Simulation summary

## TiSnO2 (P2/m)
r²SCAN+U+rVV10 results
maximum local moment m_max: 0.22 Bohr magnetons
μ_0M_s: 0.01 T
Fermi-level spin polarization magnitude: 23 %
energy advantage of parallel spin alignment over the best alternative arrangement: 29 meV per magnetic atom

## Ti3MgLa4O12 (P-1)
r²SCAN results
maximum local moment m_max: 0.55 Bohr magnetons
μ_0M_s: 0.09 T
Fermi-level spin polarization magnitude: 100 %
energy advantage of parallel spin alignment over the best alternative arrangement: 8 meV per magnetic atom

## Cu8Os4Ta3NbO24 (R-3)
r²SCAN+U results
maximum local moment m_max: 1.19 Bohr magnetons
μ_0M_s: 0.00 T
Fermi-level spin polarization magnitude: 7 %
energy advantage of parallel spin alignment over the best alternative arrangement: -106 meV per magnetic atom

## Y9U5O28 (P-1)
HSE results
remark: the magnetic order is undecided
maximum local moment m_max: 0.86 Bohr magnetons
μ_0M_s: 0.02 T

## Dy2Eu3Si3 (Fmm2)
r²SCAN results
remark: 4f moments left out
maximum local moment m_max: 6.90 Bohr magnetons
μ_0M_s: 1.27 T
Fermi-level spin polarization magnitude: 78 %
energy advantage of parallel spin alignment over the best alternative arrangement: 22 meV per magnetic atom

## TaMn2Si (Fm-3m)
r²SCAN+rVV10 results
maximum local moment m_max: 0.64 Bohr magnetons
μ_0M_s: 0.24 T
Fermi-level spin polarization magnitude: 100 %
energy advantage of parallel spin alignment over the best alternative arrangement: 41 meV per magnetic atom

## Y2Ge (P-3m1)
r²SCAN results
maximum local moment m_max: 0.08 Bohr magnetons
μ_0M_s: 0.00 T
Fermi-level spin polarization magnitude: 0.00 %

## Zr4BaSi2 (P4_2/mnm)
r²SCAN results
remark: the magnetic order is undecided
maximum local moment m_max: 0.30 Bohr magnetons
μ_0M_s: 0.00 T
Fermi-level spin polarization magnitude: 0.00 %
energy advantage of parallel spin alignment over the best alternative arrangement: -9 meV per magnetic atom

## VAgP2Se6 (P1)
r²SCAN+rVV10 results
maximum local moment m_max: 1.84 Bohr magnetons
μ_0M_s: 0.10 T
measured: VAgP2Se6 (C2): saturation moment per atom = 0.15 μB (isothermal magnetization)

## NiCoTe3 (P312)
r²SCAN+rVV10 results
remark: the magnetic order is undecided
maximum local moment m_max: 0.32 Bohr magnetons
μ_0M_s: 0.02 T
Fermi-level spin polarization magnitude: 10 %
energy advantage of parallel spin alignment over the best alternative arrangement: 4 meV per magnetic atom

## Al2Mn2Ge (P4/nmm)
r²SCAN results
maximum local moment m_max: 3.06 Bohr magnetons
μ_0M_s: 0.00 T
Fermi-level spin polarization magnitude: 0.00 %
energy advantage of parallel spin alignment over the best alternative arrangement: -14 meV per magnetic atom

## Ge15TcTe8Se8 (P1)
r²SCAN results
maximum local moment m_max: 3.27 Bohr magnetons
μ_0M_s: 0.00 T
energy advantage of parallel spin alignment over the best alternative arrangement: -21 meV per magnetic atom

## Sn6Mn6Hf (P6/mmm)
r²SCAN results
maximum local moment m_max: 3.59 Bohr magnetons
μ_0M_s: 0.00 T
Fermi-level spin polarization magnitude: 0.00 %
energy advantage of parallel spin alignment over the best alternative arrangement: -29 meV per magnetic atom
measured: ordered moment = 2.18 μB (powder, for Mn, 2 K, neutron diffraction)

## FeTa4Si (P4/mcc)
r²SCAN results
maximum local moment m_max: 1.58 Bohr magnetons
μ_0M_s: 0.00 T
Fermi-level spin polarization magnitude: 0.00 %
energy advantage of parallel spin alignment over the best alternative arrangement: -18 meV per magnetic atom

## Ni7CaGe12O32 (Cm)
r²SCAN+U results
remark: the magnetic order is undecided
maximum local moment m_max: 1.70 Bohr magnetons
μ_0M_s: 0.04 T
energy advantage of parallel spin alignment over the best alternative arrangement: -1 meV per magnetic atom

## Mn3Fe2Si3 (P63/mcm)
r²SCAN results
maximum local moment m_max: 3.21 Bohr magnetons
μ_0M_s: 1.55 T
Fermi-level spin polarization magnitude: 22 %
energy advantage of parallel spin alignment over the best alternative arrangement: 18 meV per magnetic atom

## NiLiSbO4 (Imma)
r²SCAN+U results
maximum local moment m_max: 1.69 Bohr magnetons
μ_0M_s: 0.00 T
energy advantage of parallel spin alignment over the best alternative arrangement: -5 meV per magnetic atom

## FeRhBe2 (Fm-3m)
GGA-PBEsol results
remark: the magnetic order is undecided
maximum local moment m_max: 1.92 Bohr magnetons
μ_0M_s: 0.62 T
Fermi-level spin polarization magnitude: 82 %
energy advantage of parallel spin alignment over the best alternative arrangement: 2 meV per magnetic atom

## In2Sc6O (Fm-3m)
r²SCAN+rVV10 results
maximum local moment m_max: 0.29 Bohr magnetons
μ_0M_s: 0.25 T
Fermi-level spin polarization magnitude: 73 %
energy advantage of parallel spin alignment over the best alternative arrangement: 15 meV per magnetic atom

## FeMgSb4O12 (Cmmm)
r²SCAN+U results
maximum local moment m_max: 3.46 Bohr magnetons
μ_0M_s: 0.00 T
energy advantage of parallel spin alignment over the best alternative arrangement: -5 meV per magnetic atom

## Os6MnTc (P-6m2)
r²SCAN results
maximum local moment m_max: 2.46 Bohr magnetons
μ_0M_s: 0.10 T
Fermi-level spin polarization magnitude: 29 %
energy advantage of parallel spin alignment over the best alternative arrangement: 36 meV per magnetic atom

## HgNiO2 (R-3m)
r²SCAN results
maximum local moment m_max: 1.60 Bohr magnetons
μ_0M_s: 0.00 T
energy advantage of parallel spin alignment over the best alternative arrangement: -29 meV per magnetic atom

## L21 AlCrFe2
r²SCAN results
maximum local moment m_max: 2.40 Bohr magnetons
μ_0M_s: 0.00 T
Fermi-level spin polarization magnitude: 0.00 %
measured: saturation moment per atom = 0.417 μB (L2_1)

## Th4Al8LaSr3O24 (R32)
r²SCAN+U results
maximum local moment m_max: 0.16 Bohr magnetons
Fermi-level spin polarization magnitude: 88 %
energy advantage of parallel spin alignment over the best alternative arrangement: 11 meV per magnetic atom

## WCrFe2N4 (Cmcm)
r²SCAN results
maximum local moment m_max: 3.27 Bohr magnetons
μ_0M_s: 0.00 T
Fermi-level spin polarization magnitude: 0.00 %
energy advantage of parallel spin alignment over the best alternative arrangement: -221.8 meV per magnetic atom

## bixbyite-type Fe2O3
r²SCAN+U results
maximum local moment m_max: 3.97 Bohr magnetons
μ_0M_s: 0.00 T
energy advantage of parallel spin alignment over the best alternative arrangement: -126 meV per magnetic atom
measured: ordered moment = 3.65 μB (for Fe, 10 K, neutron powder diffraction); Fe2O3 (γ): saturation magnetisation = 0.503 T

## ScCl (R-3m)
r²SCAN results
remark: the magnetic order is undecided
maximum local moment m_max: 0.39 Bohr magnetons
μ_0M_s: 0.21 T
Fermi-level spin polarization magnitude: 75 %
energy advantage of parallel spin alignment over the best alternative arrangement: 0.0 meV per magnetic atom

## Ir7Co24Sc16As (C2/m)
r²SCAN results
maximum local moment m_max: 1.68 Bohr magnetons
μ_0M_s: 0.00 T
Fermi-level spin polarization magnitude: 0.00 %
energy advantage of parallel spin alignment over the best alternative arrangement: -10 meV per magnetic atom

## Ga2RhV (P-3m1)
r²SCAN results
maximum local moment m_max: 1.31 Bohr magnetons
μ_0M_s: 0.00 T
Fermi-level spin polarization magnitude: 0.00 %
energy advantage of parallel spin alignment over the best alternative arrangement: -58 meV per magnetic atom

## CaFeO3 (Pnma)
r²SCAN results
remark: the magnetic order is undecided
maximum local moment m_max: 3.43 Bohr magnetons
μ_0M_s: 0.00 T
Fermi-level spin polarization magnitude: 0.00 %
energy advantage of parallel spin alignment over the best alternative arrangement: -2 meV per magnetic atom
measured: ordered moment = 3.5 μB (for Fe, the larger of two Fe moments, in a spiral model, at 15 K, by neutron diffraction, on a powder)